With hybrid DFT (HSE06), we obtain for AsGaOSr (space group P6₃mc, no. 186) a calculated E_g of 2.16 eV. Calculations on BC₂Sc₃ (space group P4/mmm, no. 123) with DFT (r2SCAN) yield a ΔH_f of -0.55 eV/atom. With AM05, we obtain for Ge₃SeSnTe₃ (space group Cm, no. 8) ((001) biaxial strain, ε = +1%) a hole effective mass (harmonic mean over directions) of 0.268 m_0. Calculations on scandium arsenate (space group P2₁/c, no. 14) with DFT-PBE yield a ρ of 4.73 g/cc, a formation energy ΔE_cp relative to the most competing phases of 104 meV per atom and an E_coh per atom of 5.38 eV/atom. With HSE (25% exact exchange in Si, 33% in Ge) defect energies with mass action, we obtain for Ga- and Sn-doped GeSi (45% Si, [Ga] = 10^19.5 cm⁻³, [Sn] = 10^20 cm⁻³) grown at 600 °C a log₁₀ of the valence-band hole concentration in cm⁻³ of 19.50 and a thermodynamic supersaturation of -0.0764 eV. With PET-OMAD-S (machine-learned potential), we obtain for tetragonal ZrOS (space group P4/nmm) (-2% uniaxial strain along [110]) a frequency of the lowest Γ-point optical mode (negative values denote imaginary frequencies) of 161.3 cm⁻¹. Calculations on BiGeSbTe₄ (space group R3m, no. 160) with hybrid DFT (HSE06) (remark: doubtful: the step to a band edge, which was taken from another method's bands, may not hold here) yield a calculated E_g of 0.49 eV. As measured, BiGeSbTe4 (trigonal, R-3m) has a band gap of 0.2 eV. Calculations on Al₂O₁₁Ta₆ (space group P-3m1, no. 164) with DFT (r2SCAN) yield a ρ of 9.86 g/cc, a formation energy ΔE_cp relative to the most competing phases of -10 meV per atom and an E_coh per atom of 7.26 eV/atom. Calculations on HgRbS₃Y (space group P2₁/m, no. 11) with r2SCAN+rVV10 yield a volume per atom of 27.9 Å³/atom. Calculations on GaLi₄Mg (space group P6/mmm, no. 191) with r2SCAN, from the optical spectrum yield a conduction-electron plasma energy of 5.39 eV. With DFT (r2SCAN), we obtain for LiLuC (space group P4/nmm) a ρ of 8.43 g/cc, an E_coh per atom of 4.65 eV/atom and a density of states at the Fermi level of 0.068 per eV per atom. With DFT-PBE, we obtain for A15 Nb3Sn (space group Pm-3n) a modulus of rigidity of 30 GPa and a Young's modulus of 85 GPa. Experimentally, it has a Young's modulus of 130 GPa (A15, polycrystal, 300 K, reacted layer, about 1-2 at.% Cu, slightly Sn-poor, vibrating reed). Calculations on BeS₂Zn (space group P3m1, no. 156) with DFT-PBEsol yield a hole effective mass (harmonic mean over directions) of 0.547 m_0. With DFT-PBEsol, we obtain for perovskite-type BRh₃Sc an ω_log of 17.6 meV and a λ × mean-squared phonon energy of 181 meV². Calculations on PbPd₂Rb₂Sn (space group Pm, no. 6) with DFT-PBEsol yield a volume per atom of 31.5 Å³/atom. Calculations on HgSe₂Zn (space group P3m1, no. 156) with PET-OMAD-S (machine-learned potential) yield a volume per atom of 25.4 Å³/atom. Calculations on 2H-molybdenum ditelluride (space group P6₃/mmc, no. 194) (ε_[1-100] = +1.2%, uniaxial) with vdW-DF-cx yield a hole effective mass (harmonic mean over directions) of 1.290 m_0, a strain-induced change in total energy of 1.535 meV per atom and a longitudinal stress in uniaxial tension (+) or compression (−) of 1.513 GPa. With r2SCAN+U, we obtain for ZnMn4Fe2O7 (space group C2/m) a largest local moment of 4.24 μ_B, a magnetic polarization J of 0.00 T and a lowest energy among non-FM spin configurations, referenced to FM of -53 meV per magnetic atom. Calculations on CLu₃Pb (space group Pm-3m, no. 221) with PET-OMAD-S (machine-learned potential) yield a bulk modulus B of 88 GPa. Calculations on Ruddlesden-Popper barium orthostannate (space group I4/mmm, no. 139) with DFT-PBEsol (remark: without LO-TO splitting) yield a maximum zone-center phonon frequency (no LO-TO splitting) of 605 cm⁻¹. Calculations on Ge₂LuOs₂ (space group I4/mmm, no. 139) with DFT (r2SCAN) yield a ρ of 13.35 g/cc, an E_coh per atom of 5.99 eV/atom and a density of states at the Fermi level of 0.58 per eV per atom. Calculations on wurtzite BP (space group P63mc) with DFT-PBEsol yield a volume per atom of 11.5 Å³/atom. When BP (F-43m) is measured, the volume is 11.68 Å³/atom (diffraction). Calculations on B₂Co₂Mg (space group Cmmm, no. 65) with DFT (r2SCAN) yield a largest local moment of 0.87 μ_B, a magnetic polarization J of 0.00 T, a Fermi-level spin polarization magnitude of 0.0 % and a lowest energy among non-FM spin configurations, referenced to FM of -19 meV per magnetic atom. With RPBE, we obtain for TaMoCN (space group P3m1) an average DOS within approximately ±0.2 eV of the Fermi level of 0.263 states/eV per atom and a ⟨v_F⟩ of 3.696 10⁵ m/s. With WC, we obtain for MgSe₂Zn (space group R-3m, no. 166) ((0001) biaxial strain, ε = +1%) a calculated direct band gap of 0.575 eV. With DFT (r2SCAN), we obtain for chalcopyrite BeSnAs2 (space group I-42d) a volume per atom of 22.2 Å³/atom. With DFT-PBEsol, we obtain for stishovite (silica) a frequency of the lowest Γ-point optical mode (negative values denote imaginary frequencies) of 216.7 cm⁻¹, a mean phonon thermal conductivity κ_ph at a temperature of 300 K of 83.50 W m-1 K-1, a 300 K lattice thermal conductivity (LTC) transverse to the c axis of 65.29 W m-1 K-1, a phonon thermal conductivity along the c-axis at room temperature of 119.9 W m-1 K-1 and a mean κ_lat of the monoisotopic crystal at room temperature of 85.40 W m-1 K-1. In experiments on it, the thermal conductivity is 80 W/(m K) (single crystal, 295 K, time-domain thermoreflectance). With DD-r2SCANH with spin-orbit coupling, we obtain for Br₆Ca₂Pb (space group P-31m, no. 162) a DD-r2SCANH minimum direct gap minus fundamental gap of 0.07 eV. With DFT (r2SCAN), we obtain for Cs2RbCl3 (space group P-3m1) a r2SCAN high-frequency relative permittivity of 2.35. Calculations on Ag₂InMg (space group Fm-3m, no. 225) with DFT (r2SCAN) yield a calculated E_g of 0.00 eV. With DFT (LDA), we obtain for PtCu3 (space group Pm-3m) (-1.2% uniaxial strain along [001]) a volume per atom of 11.9 Å³/atom. Calculations on CaN₂V (space group P4/nmm, no. 129) with DFT (r2SCAN) yield a magnetic moment per atom of 0.25 μ_B/atom.